Computed values

1. PtCu2Zn3 (P4/mmm): r2SCAN meta-GGA volume 13.0 A^3/atom
2. TaAlN (P4/nmm): HISS+SOC volume 13.2 A^3/atom
3. Ti2CSi MAX phase, (0001) biaxial strain, ε = +1%: r2SCAN meta-GGA volume 13.0 A^3/atom
4. Pd8Zr3La3 (R3): DFT (PBEsol) volume 20.0 A^3/atom
5. AlCu2Si2 (P4/nmm): r2SCAN meta-GGA volume 14.2 A^3/atom
6. Sc2BiLaO6 (Imm2): optB88-vdW volume 13.5 A^3/atom
7. MgHfIrAl (F-43m): DFT (PBEsol) volume 16.2 A^3/atom
8. Rh14Sr5B10 (Fmmm): r2SCAN meta-GGA volume 13.8 A^3/atom; vs observed: volume = 13.74 Å³/atom (diffraction)
9. Ti6NbAl3 (P21/m): r2SCAN meta-GGA volume 16.7 A^3/atom
10. ZnPd3Y2Si4 (P-4m2), (001) biaxial strain, ε = +2%: DFT (PBEsol) volume 17.0 A^3/atom
11. ReCsBrCl3 (Ama2): r2SCAN+rVV10 volume 29.8 A^3/atom
12. CaPdBi (F-43m): r2SCAN+rVV10 volume 25.2 A^3/atom
13. Au2SrSiSe4 (I222): r2SCAN+rVV10 volume 25.9 A^3/atom
14. CsCl-type AlCo: DFT-LDA volume 10.9 A^3/atom
15. Pt3Pa (P63/mmc): r2SCAN meta-GGA volume 18.0 A^3/atom
16. PdZnAl4 (I41/amd): r2SCAN meta-GGA volume 17.1 A^3/atom